{"compound": "Cs4(CN)I3", "space_group": "Cm", "method": "diffusion Monte Carlo on cohesion (with LDA's fixed nodes, against r²SCAN)", "ΔE_coh (DMC − DFT) [eV per atom]": 0.13}
{"compound": "Ba2Au4In3Ga", "space_group": "P-4m2", "method": "r²SCAN", "ε′(633 nm)": -14, "imaginary part of the dielectric function at 633 nm": 17}
{"compound": "K4SnTe2Se2", "space_group": "Pnma", "method": "r²SCAN+rVV10", "rms displacement of K along the a axis at 298 K [Å]": 0.195, "b-axis RMS displacement of K at 298 K [Å]": 0.172, "r.m.s. amplitude of thermal vibration of K along the c-axis at T = 298 K [Å]": 0.180, "rms displacement of Sn along the a axis at 298 K [Å]": 0.147, "b-axis RMS displacement of Sn at 298 K [Å]": 0.120, "r.m.s. amplitude of thermal vibration of Sn along the c-axis at T = 298 K [Å]": 0.139}
{"compound": "Sr3RhIn3Sn2", "space_group": "P-62m", "method": "r²SCAN", "interband part of Im ε(ω) at a photon energy of 0.5 eV": 18, "interband part of Im ε(ω) at a photon energy of 0.75 eV": 17, "interband part of Im ε(ω) at a photon energy of 1 eV": 25, "interband part of Im ε(ω) at a photon energy of 1.25 eV": 34, "interband part of Im ε(ω) at a photon energy of 1.5 eV": 23, "interband part of Im ε(ω) at a photon energy of 2 eV": 19}
{"compound": "Zr2IrAu", "space_group": "P4/mmm", "method": "r²SCAN", "formation energy [eV per atom]": -0.70}
{"compound": "K2NiWO2(PO4)2", "space_group": "P41212", "method": "r²SCAN+U", "E_hull [meV atom⁻¹]": 0.0, "density ρ [g/cm3]": 4.00}
{"compound": "Ba6Sc2Al4O15", "space_group": "P2/c", "system": "point defect K_Ba, site 4g at 0.03 0.25 0.59, in the growth that favours it most", "method": "r²SCAN with HSE06 band edges", "remark": "further charges may be stable", "formation energy ΔE_f with the Fermi level at the center of the bandgap [eV]": -0.18}
{"compound": "K4Fe3F12", "space_group": "C2/m", "method": "r²SCAN+U", "E_hull [meV atom⁻¹]": 0.0, "density ρ [g/cm3]": 3.44}
{"compound": "B2 PdIn", "measured": "formation enthalpy = -122.8 kJ/mol (powder, 320 K, liquid-tin solution calorimetry)", "method": "r²SCAN", "formation energy [eV per atom]": -0.57}
{"compound": "CsYScI6", "space_group": "C2", "method": "r²SCAN+rVV10", "mean Sc spin moment together with the spin it induces in its surroundings [μ_B]": 1}
{"compound": "CaGa3(BO3)4", "space_group": "R32", "method": "r²SCAN", "d ln M/d ln V": 0.18, "bulk modulus [GPa]": 165}
{"compound": "Mg17AuAl11", "space_group": "Cm", "method": "r²SCAN", "NN Au–Al separation [Å]": 2.61, "Al–Al nearest-neighbor distance [Å]": 2.66, "NN Mg–Au separation [Å]": 2.81, "NN Mg–Al separation [Å]": 2.87, "Mg–Mg nearest-neighbor distance [Å]": 3.00}